revPBE+D3 run on zinc-blende AlP (space group F-43m), +1% biaxial strain in the (001) plane, other dimensions held finished: hole effective mass (harmonic mean over directions) = 0.340 mₑ, strain energy = 2.447 meV/atom, half-trace of the in-plane stress tensor (compression negative) = 1.850 GPa
r2SCAN run on Ba2LaBiO6 (space group C2/m) finished: theoretical bandgap energy = 2.63 eV [expt.: band gap = 1.6 eV (optical absorption)]
r2SCAN run on MnCoSi4 (space group P4/mmm) finished: formation energy from the elements = -0.22 eV/atom
PBEsol run on MgY (space group R-3m, no. 166) finished: D(E) averaged from about 0.4 eV below to about 0.4 eV above E_F = 1.054 states/eV per atom, VRH shear modulus G = 21.49 GPa, isotropic Young's modulus in the Voigt–Reuss–Hill (VRH) scheme = 55.31 GPa, single-crystal elastic constant C11 = 87.21 GPa, single-crystal elastic constant C12 = 26.61 GPa, single-crystal elastic constant C13 = 16.21 GPa [expt.: MgY (Pm-3m): shear modulus = 26.8 GPa (Voigt average from measured stiffnesses)]
r²SCAN+U+rVV10 run on rutile MnF2 (space group P42/mnm) finished: theoretical direct band gap = 3.60 eV [expt.: band gap = 9.0 eV (rutile)]
HSE06 run on cubic perovskite BaLiF3 finished: theoretical direct band gap = 8.78 eV [expt.: optical gap = 10.08 eV (single crystal, VUV absorption edge)]
PBEsol run on polar orthorhombic HfO2 (space group Pca21, no. 29), +0.8% strain applied along the [010] axis finished: static dielectric constant ε_0 = 21.6 [expt.: HfO2 (orthorhombic ferroelectric, Pca21): static permittivity = 30 (approximate value, polycrystalline film)]
PET-OMAD-S (machine-learned potential) run on PtTe2, isolated sheet finished: minimum optical phonon frequency ω_min at the Γ point (imaginary modes negative) = 130.2 cm^-1